Computed values

According to r²SCAN, BaSr14La [P4/mmm] has an electronic density of states at the Fermi level N(EF) of 0.84 per eV per atom.
According to r²SCAN, Ag4Si [P-421c] has a crystal density of 8.69 g/cm3.
According to HSE06, Cl8In2Np [C2/m] has a calculated Eg of 2.9 eV.
At the r²SCAN level, AsRhS [P2_13] shows a high-frequency relative permittivity of 16.8, an ionic permittivity of 3.32, an index of refraction of 4.10, a birefringence of 0.000, a sub-bandgap reflectance of 0.370 and an electronic part of the polarisability (αel) of 9.83 Å³ per formula unit.
At the r²SCAN level, 6H-ZnS [P63mc] shows a max. phonon frequency of 343 cm⁻¹, a frequency of the uppermost LO branch as q → 0 of 343 cm⁻¹, a phonon band center of 214 cm⁻¹, a Debye temperature from the mean phonon frequency of 411 K, a largest gap in the phonon spectrum of 66 cm⁻¹ and a ZPE of 39.8 meV atom⁻¹. As measured, ZnS (phase not stated) has a Debye temperature of 315 K (calorimetric, low-temperature limit). As measured, ZnS (β, F-43m) has a zone-centre LO phonon of 352 cm⁻¹.
At the r²SCAN level, CoFeNb6 [Pm-3] shows a ΔEf of 0.0 eV atom⁻¹.
At the HSE06 + SOC level, electrons in WSeS [P-3m1] shows a S (300 K, doping 1e+18 cm⁻³) of -565 μV/K, a S (300 K, doping 1e+19 cm⁻³) of -368 μV/K, a S (300 K, doping 1e+20 cm⁻³) of -182 μV/K and a S (300 K, doping 1e+21 cm⁻³) of -62 μV/K.
According to r2SCAN+D3(BJ), C12H8AgN5O3 [C2] (at 1 GPa) (remark: without LO-TO splitting) has a top zone-centre optical mode of 3238 cm⁻¹.
At the an estimate of Ce³⁺'s light (r2SCAN+U ΔSCF and a learned potential's force constants, scaled to measurement) level, ordered Ba0.5Sr0.5O2 [C2/m] shows an estimated Eem (Ce³⁺, 5d→4f) of 2.70 eV.
According to r²SCAN, GeMn5 [Cmmm] has a CIE 1976 lightness of 76, an a* value of -2, a color parameter b* of 2 and a chroma in the CIE L*a*b* colour space of 3.
At the r²SCAN level, Ba3IrO6Zn [C2/c] shows a shear elastic modulus of 24.5 GPa, a Young's modulus of 67.8 GPa, a ν of 0.38, a crystal density of 7.44 g/cm3, a bulk modulus (K) of 96.1 GPa and an elastic anisotropy (universal index) of 13.
According to r2SCAN+rVV10, dolomite-type barium titanium borate has a crystal density of 4.24 g/cm3, a decomposition energy (negative if stable) of 8 meV atom⁻¹ and an atomization energy per atom of 6.78 eV atom⁻¹.
According to r²SCAN, Pd2HfSn [Pmmn] has a CIE 1976 lightness of 75, an a* value of 3, a color parameter b* of 1 and a chroma in the CIE L*a*b* colour space of 3.
According to r²SCAN, Al2CCoZr3 [Fd-3m] has a ΔEf of -0.7 eV atom⁻¹.
According to r²SCAN, BCr4 [P-4m2] has a mean atomic volume of 11 Å³/atom.
At the r²SCAN level, LaGaO3 (lanthanum gallate) [Imma] shows a mean atomic volume of 12 Å³/atom. In the lab, LaGaO3 (Pnma) shows a volume of 11.78 Å³/atom (diffraction).